{"formula": "hcp magnesium metal", "sg": "P63/mmc", "xc": "DFT (r2SCAN)", "phonon-limited resistivity at 300 K [μΩ cm]": 4.2, "experiment": "resistivity 4.4 μΩ cm (hcp)"}
{"formula": "Na (sodium)", "sg": "Im-3m", "case": "+1% biaxial (110) strain at constant perpendicular cell length", "xc": "DFT (PBEsol)", "phonon-limited resistivity at 300 K [μΩ cm]": 3.9, "experiment": "unstrained Na (Im-3m): resistivity 4.75 μΩ cm (295 K, ideally pure)"}
{"formula": "Li2Pt", "sg": "P-3m1", "xc": "DFT (r2SCAN)", "phonon-limited resistivity at 300 K [μΩ cm]": 6.1}
{"formula": "Hf2ZrC3", "sg": "P-3m1", "xc": "DFT (PBEsol)", "phonon-limited resistivity at 300 K [μΩ cm]": 14.9}
{"formula": "AlB2-type scandium diboride", "sg": "P6/mmm", "case": "pressurized to 6 GPa", "xc": "DFT (PBEsol)", "phonon-limited resistivity at 300 K [μΩ cm]": 7.1, "experiment": "ScB2 (P6/mmm) at ambient pressure: resistivity 55 μΩ cm"}
{"formula": "kotulskite (palladium monotelluride)", "sg": "P63/mmc", "case": "+1.5% isotropic strain within the (0001) plane", "xc": "DFT (PBEsol)", "phonon-limited resistivity at 300 K [μΩ cm]": 21.7, "experiment": "unstrained PdTe (NiAs-type hexagonal, P63/mmc): resistivity 61.7 μΩ cm (single crystal, 300 K, four-probe resistivity)"}
{"formula": "rocksalt zirconium mononitride", "xc": "DFT (PBEsol)", "phonon-limited resistivity at 300 K [μΩ cm]": 11.3, "experiment": "resistivity 21.1 μΩ cm (298 K)"}
{"formula": "Heusler LiAg2In", "sg": "Fm-3m", "xc": "DFT (PBEsol)", "phonon-limited resistivity at 300 K [μΩ cm]": 7.1}
{"formula": "rocksalt lanthanum monosulfide", "case": "-2% isotropic strain within the (001) plane", "xc": "DFT (PBEsol)", "phonon-limited resistivity at 300 K [μΩ cm]": 13.0, "experiment": "unstrained LaS (cubic, Fm-3m): resistivity 25 μΩ cm"}
{"formula": "TiW2", "sg": "P-3m1", "xc": "DFT (r2SCAN)", "phonon-limited resistivity at 300 K [μΩ cm]": 15.5}
{"formula": "AgCuAl3", "sg": "P3m1", "xc": "DFT (PBEsol)", "phonon-limited resistivity at 300 K [μΩ cm]": 12.1}
{"formula": "ordered Mg0.5Zn0.5Ag", "sg": "Fm-3m", "xc": "DFT (r2SCAN)", "phonon-limited resistivity at 300 K [μΩ cm]": 4.8}